Calculated properties

| formula | symmetry | system | theory | remark | result | expt. |
|---|---|---|---|---|---|---|
| Ba10YBi9O30 | P-1 | - | r²SCAN | - | dNN(Bi–O) 2.12 Å; dNN(Y–O) 2.25 Å; dNN(Ba–O) 2.70 Å | - |
| Pd6Au5Zn | Cmmm, orthorhombic | - | r²SCAN | - | 4d-projected local density of states at the Fermi level per eV per palladium atom 0.30; 5d-projected local density of states at the Fermi level per eV per gold atom 0.16; 3d-projected local density of states at the Fermi level per eV per zinc atom 0.004 | - |
| NaNb2O4(AsO4) | P21/c, monoclinic | - | r2SCAN, from the elastic constants | - | polycrystalline P-wave velocity VP 5.38 km/s; transverse elastic wave velocity vt of the polycrystalline material 3.06 km/s; elastic Debye temperature 422 K | - |
| BaCu3Te3 | P63/m, hexagonal | - | r2SCAN+rVV10 | - | net magnetic moment μ 0.00 μ_B/atom | - |
| Ba2InSnTe5 | Cmc21 | - | r2SCAN+rVV10 | - | 5p-projected local density of states at the Fermi level per eV per tellurium atom 0.34 | - |
| AgAlTeSe | I212121, orthorhombic | Se-on-Te antisite, growth conditions most conducive to defect formation | r2SCAN+rVV10 with HSE06 band edges | - | formation energy for EF in the middle of the band gap 0.08 eV | - |
| interface between amorphous La0.6Sc0.4O1.5 and SiGe | - | - | dielectric-dependent PBE0 | a learned potential made the glass; this method failed its lab check | theoretical insulator band gap 5.372 eV | - |
| Na8GeAs4 | Fd-3m | Ge on As's site, in the growth that favours it most | r2SCAN with HSE06 band edges | further charges may be stable | formation energy for EF in the middle of the band gap 0.87 eV | - |
| La12Co6Ga | Im-3, cubic | - | r²SCAN | - | interstitial electron count per f.u. 0.59 | - |
| Cs2HgGeCl6 | Fm-3m | - | r2SCAN+rVV10 | - | electron DOS mass mde 0.63 m_e; 300 K effective density of conduction-band states NC 1.3e+19 cm^-3; energy offset of the second conduction band from the first 3.82 eV; mh 0.49 m_e; hole DOS effective mass 2.4 m_e; NV (300 K) 9.4e+19 cm^-3 | - |
| Ag2Au6Sn | C2/m, monoclinic | - | r²SCAN | - | average volume per atom 18.1 Å³/atom | - |
| Ca3Rh4Si4 | I-43m, cubic | - | r²SCAN | - | principal EFG component Vzz at the Si site -4.81 ×10²¹ V/m²; EFG asymmetry (Si) 0.00 | - |
| germanium dioxide (GeO2) | P3121, trigonal | La interstitial migration, α-quartz, q=+3 | r²SCAN | - | Em along [0 0 1] 0.46 eV; upper-bound migration barrier for 3D percolation 1.77 eV | - |
| C24H15F6O8SbS8 | P-1, triclinic | - | HSE06+D3 | - | D_calc 2.063 g/cm^3; nearest-neighbor distance averaged over all atoms 1.344 Å; cell length a 7.200 Å; lattice constant b 10.66 Å; c lattice constant 10.89 Å; mean distance between the antimony site and the 6 closest atoms 1.897 Å | - |
| V5Re4 | I4/mmm, tetragonal | - | r²SCAN | - | 3d-projected local density of states at the Fermi level per eV per vanadium atom 0.52; 5d-projected local density of states at the Fermi level per eV per rhenium atom 0.26 | - |
| InGaTeSe | P3m1, trigonal | - | r2SCAN+rVV10 and r2SCAN | - | mean ε∞ 9.28 | - |
| YHI2 | R3m, rhombohedral | - | r2SCAN+rVV10 | - | energy above hull (E_hull) 0.0 meV atom⁻¹; E_coh 3.79 eV atom⁻¹; D_calc 5.38 g/cm^3; ΔEf with SOC -1.381 eV atom⁻¹ | - |
| Sr2Al2O5 | Ima2, orthorhombic | - | r²SCAN | - | na 1.826; refractive index for light polarized along the b axis 1.809; nc 1.804 | - |
| LaCrOTe2 | Pnma, orthorhombic | - | r²SCAN | - | net magnetic moment μ 0.00 μ_B/atom | - |
| Sb4SeTe5 | Cm, monoclinic | - | M06 | doubtful | theoretical largest energy gap near the Fermi level 1.105 eV; theoretical E_LUMO − E_HOMO 1.105 eV | - |
| thorium monosilicide (ThSi) | Pnma, orthorhombic | - | rVV10 | - | average volume per atom 24.9 Å³/atom | volume = 24.08 Å³/atom (diffraction) |
| K2Na3P3O10 | C2/c, monoclinic | - | r2SCAN shifted to the HSE06 gap | - | n(0) 1.52; clamped-ion dielectric permittivity ε(∞) 2.30; real refractive index (589 nm) 1.53; long-wavelength Δn 0.019; birefringence (λ = 589 nm) 0.020; νd 80 | - |
| CoPtNi2Si4 | I4mm, tetragonal | keeping the CoPtNi2Al4 lattice | HISS | - | theoretical bandgap energy 0.00 eV | - |
| SrSbS4 | P-1, triclinic | - | GLLB-SC | - | theoretical Eg (direct) 1.998 eV | - |